Task: estimate the LDA result for C5H8Se3 (C2/c) (keeping the C5H8Te3 lattice).
Answer: electron effective mass 2.41 mₑ

Q: What does r²SCAN+D3(BJ) give for BI3 (P63/m) (at p = 8 GPa)?
A: The average volume per atom is 27.3 Å^3/atom.
In the lab, BI3 (P63/m) at ambient pressure shows a volume of 38.96 Å³/atom (diffraction).